## BiCs4Br3 (C2/m)
HSE06+D3 results
total magnetic moment per atom: 0.00 Bohr magnetons per atom

## AsSeI (P2_1/c)
r2SCAN+D4 results
theoretical band gap: 1.65 eV

## FeCl3 (C2/m)
r2SCAN+rVV10 results
largest atomic magnetic moment: 3.78 μB
spontaneous magnetization: 0.00 T
lowest energy among non-FM spin configurations, referenced to FM: -16 meV per magnetic atom
observed: FeCl3 (R-3): ordered moment 4.3 μB (for Fe, 4.2 K, neutron diffraction)

## BeMg2P2 (P-4m2)
LAK results
crystal density: 2.51 g/cc
energy above the lowest-energy combination of other phases: 151 meV atom⁻¹

## fcc Al
PBEsol results
thermal pressure coefficient at 300 K (PBEsol): 4.83 MPa/K

## GaTlO2 (R32)
r2SCAN results
crystal density: 8.13 g/cc
energy above the lowest-energy combination of other phases: -17 meV atom⁻¹
cohesive energy Ec: 4.22 eV atom⁻¹

## AlNiAgTi (P4mm), at the lattice parameters of TiRuNiAl
PBEsol results
bulk resistivity × MFP, basal plane: 11.52 10⁻¹⁶ Ω m²
ρλ product along [001]: 11.22 10⁻¹⁶ Ω m²

## PdHf2H2 (I4/mmm)
r2SCAN results
volume per atom: 12.5 Å³ per atom

## NaSCN (Pca2_1)
PBEsol results
e33,max: 0.11 C m⁻²
d33,max: 5.1 pC/N
maximum piezoelectric voltage constant g33: 103.3 mV m/N
maximum shear piezoelectric coefficient: 13.2 pC/N
hydrostatic piezoelectric coefficient dh: 2.3 pC/N
highest piezoelectric coupling k² for thickness-longitudinal vibration: 0.8 %

## SrMg2N2 (P63/mmc)
r2SCAN+rVV10 results
effective mass of electrons: 0.25 m_0

## FeMgF6 (C2)
r2SCAN+U results
remark: the magnetic order is undecided
largest atomic magnetic moment: 3.30 μB
spontaneous magnetization: 0.44 T
lowest energy among non-FM spin configurations, referenced to FM: 0.0 meV per magnetic atom

## AgLiI2 (P4/nmm)
r2SCAN results
clamped-ion permittivity ε∞ computed with the r2SCAN functional: 5.03